Computed values

Experiment gives unstrained GaSe (R3m) a band gap of 2.0 eV. γ-GaSe in R3m (-2% uniaxial strain along [1-100]) was studied in DD-r²SCANH, where its calculated direct band gap equals 2.425 eV. triclinic C8H7ClO2Ru in P-1 was studied in rVV10, where its calculated direct band gap equals 2.500 eV. trigonal ordered Ga0.875Al0.125S in P3m1 was studied in r²SCAN0, where its calculated direct band gap equals 3.799 eV. Within evGW@r²SCAN, C2BiO3 in C2/m is found to have a calculated direct band gap of 4.970 eV. KLaHfTiO6 in F-43m was studied in r²SCAN+D3(BJ)-ATM, where its calculated direct band gap equals 2.889 eV. Al3BP3As in Pmm2 (-0.75% biaxial strain in the (001) plane) was studied in DFT-HSE06, where its calculated direct band gap equals 1.527 eV. Within r²SCAN0, orthorhombic Bi2S2Se in Immm is found to have a calculated direct band gap of 2.176 eV. trigonal SnGeTiO6 in P312 (on the lattice of SnGeSiO6) was studied in evGW0@r²SCAN, where its calculated direct band gap equals 5.854 eV. Within DFT-PBEsol, tetragonal Pb2Hg2ZnS5 in I-4m2 (on the lattice of Cd2Hg2ZnS5) is found to have a calculated direct band gap of 0.958 eV. tetragonal KBaSeI in P4/mmm was studied in M06-2X, where its calculated direct band gap equals 5.220 eV. Within HSEsol, tetragonal ordered BeCd0.5Hg0.5Se2 in I-42m is found to have a calculated direct band gap of 1.974 eV. triclinic C9H5N in P-1 (at 1.5 GPa) was studied in HSE06+D3(BJ), where its calculated direct band gap equals 3.778 eV. Within r²SCAN0, triclinic CuAgCdGeSe2Te2 in P1 (+2% uniaxial strain along [010], other dimensions held) is found to have a calculated direct band gap of 1.375 eV. monoclinic RuCu2O2F4 in C2/m was studied in DFT-PBEsol, where its calculated direct band gap equals 0.751 eV. Measurements on unstrained SnSe2 (CdI2 type, P-3m1) find a smallest direct gap of 1.97 eV (single crystal, 77 K, allowed direct transitions, optical absorption edge). Within HSE12s, 1T-SnSe2 in P-3m1 (+3% biaxial strain in the (0001) plane, other dimensions held) is found to have a calculated direct band gap of 1.350 eV. Within DFT-PBEsol, orthorhombic Ge4SPoTe2 in Fmm2 (+1.6% biaxial strain in the (001) plane) is found to have a calculated direct band gap of 0.237 eV. Within DFT-r2SCAN, Ba2ScAuO6 in Fm-3m is found to have a calculated direct band gap of 1.730 eV. When unstrained SrTiO3 (perovskite, Pm-3m) is measured, the smallest direct gap is 3.75 eV (ellipsometry). cubic SrTiO3 in Pm-3m (+1.2% biaxial strain in the (111) plane) was studied in evGW@r²SCAN, where its calculated direct band gap equals 4.483 eV. In the lab, SiO2 (P42/mnm) at ambient pressure shows an optical gap of 8.75 eV (single crystal, 290 K, optical absorption threshold). Within HSE06+D3, orthorhombic silicon dioxide (SiO2) in Ibam (at 6 GPa) is found to have a calculated direct band gap of 7.537 eV. monoclinic In3AsS3 in P21/m was studied in HISS+SOC (remark: doubtful), where its calculated direct band gap equals 0.611 eV. triclinic C6H12N2PdS4 in P-1 (at 6 GPa) was studied in HSE06+D3, where its calculated direct band gap equals 3.400 eV. orthorhombic CsLiAuBi in Ama2 was studied in evGW0@PBEsol, where its calculated direct band gap equals 0.659 eV. Within rVV10, orthorhombic AuNCO in Cmcm (on the lattice of AgNCO) is found to have a calculated direct band gap of 0.898 eV. β-magnesium pyrovanadate was studied in DFT-r2SCAN, where its calculated direct band gap equals 3.137 eV. monoclinic TlMgScI2Br4 in C2 was studied in DD-r²SCANH, where its calculated direct band gap equals 5.014 eV. Within BEEF-vdW, Ga3Al2BP6 in P3m1 is found to have a calculated direct band gap of 0.777 eV. monoclinic Zr2SnS6 in C2/m (on the lattice of Zr2TiS6) was studied in DFT-HSE06, where its calculated direct band gap equals 1.806 eV. Within DFT-HSE06, tetragonal ordered Cs0.5Rb0.5CaSb in P4mm is found to have a calculated direct band gap of 2.280 eV. monoclinic ordered Cd0.6Zn0.4S0.2Te0.8 in Cm (at 3 GPa) was studied in DFT (LDA), where its calculated direct band gap equals 0.705 eV. monoclinic BaCuBiS3 in P21/m (+1.5% uniaxial strain along [010]) was studied in DFT-HSE06, where its calculated direct band gap equals 1.810 eV. hexagonal ordered NaBeP0.5As0.5 in P-6m2 was studied in DFT-PBEsol, where its calculated direct band gap equals 1.383 eV. Within DD-r²SCANH, double perovskite strontium aluminum tantalate in Fm-3m is found to have a calculated direct band gap of 6.272 eV.